First-principles data

Calculations on the (10-10) surface of Sc3RuPt2 in P-3m1 (3.9 Å film) with PBEsol+DMFT yield an electronic specific-heat coefficient γ of 7.296 mJ/(mol K²). With PBEsol+DMFT, we obtain for Fe3Si2 in R-3m, no. 166 ((0001)-plane biaxial strain: -2.25%) an electronic specific-heat coefficient γ of 50.95 mJ/(mol K²). With PBEsol+DMFT, we obtain for RhGe2 in Fm-3m, no. 225 an electronic specific-heat coefficient γ of 2.967 mJ/(mol K²). With PBEsol+DMFT, we obtain for NiGe2 in I4/mmm an electronic specific-heat coefficient γ of 4.569 mJ/(mol K²). With PBEsol+DMFT, we obtain for Sc6Co3IrSn2 in I4mm an electronic specific-heat coefficient γ of 22.40 mJ/(mol K²). Experimentally, NiSi (Pnma) has a Sommerfeld coefficient of 1.73 mJ/(mol K²). With PBEsol+DMFT, we obtain for B20 nickel monosilicide (NiSi) an electronic specific-heat coefficient γ of 1.434 mJ/(mol K²). Calculations on Nb3Cu in Pm-3n with PBEsol+DMFT yield an electronic specific-heat coefficient γ of 16.584 mJ/(mol K²). With PBEsol+DMFT, we obtain for a (101)-oriented surface of CaRhAsF in P4/nmm, no. 129 (10.8 Å thin film) an electronic specific-heat coefficient γ of 1.936 mJ/(mol K²). With PBEsol+DMFT, we obtain for HfCo4Zn in F-43m, no. 216 an electronic specific-heat coefficient γ of 38.694 mJ/(mol K²). Calculations on ZrNbFe2 in P4/mmm with PBEsol+DMFT yield an electronic specific-heat coefficient γ of 30.232 mJ/(mol K²). Calculations on half-Heusler CoNbSb with PBEsol+DMFT yield an electronic specific-heat coefficient γ of 10.716 mJ/(mol K²). With PBEsol+DMFT, we obtain for cubic MgTi2O4 (ε = +2% along [001], all other strain components zero) an electronic specific-heat coefficient γ of 21.861 mJ/(mol K²). With PBEsol+DMFT, we obtain for MoSSe in P21/m, no. 11 (in the unit cell of ZrSSe) an electronic specific-heat coefficient γ of 9.825 mJ/(mol K²). Calculations on ZrIrCoAl in F-43m, no. 216 ((001) biaxial strain, ε∥ = +2.4%, ε⊥ = 0) with PBEsol+DMFT yield an electronic specific-heat coefficient γ of 23.168 mJ/(mol K²). Calculations on molybdenum digermanide (MoGe2) in P6222, no. 180 with PBEsol+DMFT yield an electronic specific-heat coefficient γ of 0.885 mJ/(mol K²). Calculations on ordered Ti0.5Zr0.5VN2 in P3m1, no. 156 with PBEsol+DMFT yield an electronic specific-heat coefficient γ of 7.600 mJ/(mol K²). With PBEsol+DMFT, we obtain for the (111) surface of Ni3Sb in Pm-3m (6.4 Å film) an electronic specific-heat coefficient γ of 7.476 mJ/(mol K²). Calculations on Ca2Ni4AgSb3 in P-4m2, no. 115 with PBEsol+DMFT yield an electronic specific-heat coefficient γ of 18.41 mJ/(mol K²). With PBEsol+DMFT, we obtain for PtNi2Si in I4/mcm an electronic specific-heat coefficient γ of 3.300 mJ/(mol K²). With PBEsol+DMFT, we obtain for Sc2Fe7 in C2/m, no. 12 an electronic specific-heat coefficient γ of 149.67 mJ/(mol K²). Calculations on SrNiCuSi in R3m with PBEsol+DMFT yield an electronic specific-heat coefficient γ of 4.956 mJ/(mol K²). Calculations on RhAl8 in I4/mmm, no. 139 with PBEsol+DMFT yield an electronic specific-heat coefficient γ of 11.106 mJ/(mol K²). With PBEsol+DMFT, we obtain for TiW2Al9 in Fmmm, no. 69 an electronic specific-heat coefficient γ of 10.31 mJ/(mol K²). Calculations on MgLaPd4In2 in R-3m with PBEsol+DMFT yield an electronic specific-heat coefficient γ of 8.104 mJ/(mol K²). Calculations on TiMo2 in Fd-3m, no. 227 with PBEsol+DMFT yield an electronic specific-heat coefficient γ of 4.305 mJ/(mol K²). With PBEsol+DMFT, we obtain for VPd2Pt in P4/mmm an electronic specific-heat coefficient γ of 50.28 mJ/(mol K²). Experiment gives FeS (P4/nmm) a Sommerfeld coefficient of 3.8 mJ/(mol K²) (from 0.4 to 15 K, from the heat capacity, on crystals). With PBEsol+DMFT, we obtain for iron(II) sulfide (FeS) in P-6m2, no. 187 (remark: not the ground state) an electronic specific-heat coefficient γ of 45.68 mJ/(mol K²). Calculations on Ni3Pb in Pm-3m with PBEsol+DMFT yield an electronic specific-heat coefficient γ of 9.452 mJ/(mol K²). Calculations on Fe2S3N in Cc, no. 9 with PBEsol+DMFT yield an electronic specific-heat coefficient γ of 16.740 mJ/(mol K²). Calculations on HfNi4Au in F-43m, no. 216 with PBEsol+DMFT yield an electronic specific-heat coefficient γ of 13.764 mJ/(mol K²). Calculations on a (10-11)-oriented surface of Ti2Pd2Sn in R-3m, no. 166 (11.1 Å thin film) with PBEsol+DMFT yield an electronic specific-heat coefficient γ of 29.015 mJ/(mol K²). With PBEsol+DMFT, we obtain for Sc3CoIn2 in P4/mmm an electronic specific-heat coefficient γ of 15.030 mJ/(mol K²).